Calculated properties

- orthorhombic indium(I) sulfide in Cmcm, No. 63: optB86b-vdW (remark: doubtful: it includes the strain energy of another functional's geometry) formation energy per atom -0.39 eV/atom
- C8H10Br2 in C2/c: r2SCAN+rVV10 volume per atom 10.3 Å^3/atom; vs measured: volume 11.16 Å³/atom (298 K, diffraction)
- hexagonal BaCuBi in P-6m2, No. 187: r2SCAN+rVV10 intraband plasma frequency 0.65 eV, Fermi-surface rms average of vF 2.49 ×10⁵ m/s, ρ·λ 409 ×10⁻¹⁶ Ω m², lowest Drude plasma frequency 0.38 eV, maximum plasma energy ħω_p 0.75 eV, resistivity × MFP along the best axis 353 ×10⁻¹⁶ Ω m²
- triclinic C4H2N3S2 in P-1, No. 2: r2SCAN+rVV10 formation energy per atom 0.26 eV/atom
- Li2UPuF8 in I-4: r2SCAN+U formation energy per atom -3.76 eV/atom
- monoclinic CsBa2NpI8 in P2/m, No. 10: r2SCAN+U μ_Np 3.87 Bohr magnetons
- orthorhombic Rb5Te2Cl2 in Cmce, No. 64: r2SCAN+rVV10 spontaneous magnetization 0.033 T
- CaPtGa in Pnma: DFT (r2SCAN) ε1 at 633 nm -2.4, dielectric loss factor ε″ at 633 nm wavelength 14
- La3Mg3AuIn2 in P-62m: DFT (r2SCAN) density of states at the Fermi level with spin-orbit coupling 0.92 per eV per atom
- tetragonal GdNpO4 in P4/mmm, No. 123: r2SCAN+U ⟨V_Bader⟩(Gd) 13.6 Å3, ⟨V_Bader⟩(Np) 14.5 Å3, ⟨V_Bader⟩(O) 12.3 Å3
- Hf2(PO4)2(SO4) in Cc: DFT (r2SCAN) 46 component of the elastic stiffness tensor in Voigt notation -14.4 GPa
- NaAgO in Cmme, Co substituting for Ag, 1 in 8: DFT (r2SCAN) cell spin magnetic moment 2 Bohr magnetons, largest atomic spin magnetic moment 1.810 Bohr magnetons
- orthorhombic Ba2HfSTe2Se in Immm, No. 71: PET-MAD-S 1.6 (machine-learned potential) K0 46 GPa
- monoclinic Y4Mg3Ru2 in P2/m, No. 10, (10-1) surface plane, terminated by Mg over YMg and, on the other side, terminated by YMg over Y: DFT (r2SCAN) mean surface excess energy per unit area 0.81 J m⁻², mean surface stress (fxx + fyy)/2 (tension positive) 0.0 N/m
- monoclinic Mg3RhIn3 in C2/m, No. 12: DFT (r2SCAN) ε1 at 633 nm -11, dielectric loss factor ε″ at 633 nm wavelength 24
- Cc Ga2Se3(010) on Pm-3m SrTiO3(110): r2SCAN+rVV10 with HSE06 band edges valence band step from SrTiO3 to Ga2Se3 2.38 eV, conduction band step from SrTiO3 to Ga2Se3 1.10 eV
- orthorhombic Co3Pt13 in Amm2, No. 38: r2SCAN with spin–orbit coupling MAE/V 0.73 MJ/m³, E_MCA 0.36 meV per magnetic atom, μ₀H_K 3.1 T, magnetic hardness parameter √(K/(μ₀M_s²)) 1.64, theoretical (BH)_max 68 kJ/m³, spin-only magnetisation 0.58 T
- Pd5Pt in Cmmm: DFT (r2SCAN) ⟨V_Bader⟩(Pd) 14.6 Å3, ⟨V_Bader⟩(Pt) 16.9 Å3
- trigonal CaBr2·6H2O in P321, No. 150: r2SCAN and r2SCAN+rVV10 (remark: signs depend on the cell's orientation) EO coefficient r41 0.79 pm/V, EO coefficient r11 -0.60 pm/V
- orthorhombic Ba3Sb2O in Pbam, No. 55: r2SCAN+rVV10 number of 2p electrons per oxygen atom in filled states 5.3, occupied O 2p band centre relative to the VBM -2.47 eV
- Mo2CrSi6 in C222: DFT (r2SCAN) Cr–Si nearest-neighbor distance 2.49 angstrom, nearest-neighbour Si–Si distance 2.49 angstrom, Mo–Si nearest-neighbor distance 2.53 angstrom
- trigonal Ba3SnSb2O9 in P-3m1, No. 164: DFT (r2SCAN) Im ε_inter at ħω = 3 eV 0.28, Im ε_inter at ħω = 5 eV 0.91
- Hf in Fmm2: DFT (r2SCAN) ε1 at 633 nm 0.44, dielectric loss factor ε″ at 633 nm wavelength 17
- BaMg3GeBiI in P-3m1: r2SCAN+rVV10 energy per unit area required to peel a layer from the bulk 11.0 meV Å⁻², single-layer E_vac − E_VBM (E_vac − EF for a metal) 5.22 eV, 2D magnetization M2D of a freestanding layer 0 μB per nm², calculated difference between the minimum direct gap and the fundamental band gap of the freestanding monolayer 0.44 eV, calculated band gap increase from bulk to freestanding monolayer 0.00 eV
- tetragonal Cu2MnSnTe4 in I-42m, No. 121: r2SCAN+rVV10 K0 51 GPa
- orthorhombic NaCaVO4 in Cmcm, No. 63: DFT (r2SCAN) mean force-constant self-term for Na 49 N/m, mean force-constant self-term for Ca 130 N/m, mean force-constant self-term for V 825 N/m, mean force-constant self-term for O 233 N/m
- monoclinic lutetium pyrogermanate in C2/m, No. 12: DFT (r2SCAN) number of 5d electrons per lutetium atom in filled states 1.1, occupied Lu 5d band centre relative to the VBM -2.53 eV, number of 4f electrons per lutetium atom in filled states 14, occupied Lu 4f band centre relative to the VBM -1.40 eV, number of 4s electrons per germanium atom in filled states 0.5, occupied Ge 4s band centre relative to the VBM -6.89 eV
- MgAl2SiAs4 in I-42m: DFT (r2SCAN) K0 71 GPa
- R-3m HgIn(11-20) on Im-3m W(110): r2SCAN+rVV10 separation work 2.74 J m⁻², minimum interfacial distance 2.86 angstrom, interfacial contact potential -0.831 eV
- rhombohedral NiRhF6 in R-3, No. 148, at 600 K: r2SCAN+U size of cubic forces relative to harmonic forces in per cent for classical thermal motion 25, four-phonon share of heat-carrying phonon scattering in per cent 15, percent of lattice heat conduction due to interband phonon tunneling 11
- trigonal ScZr2Ru3 in P-3m1, No. 164: DFT (r2SCAN) Zr–Ru nearest-neighbor distance 2.75 angstrom, Sc–Ru nearest-neighbor distance 2.78 angstrom
- tetragonal ZrTaAs in I4/mmm, No. 139: DFT (r2SCAN) Im ε_inter at ħω = 3 eV 16, Im ε_inter at ħω = 5 eV 12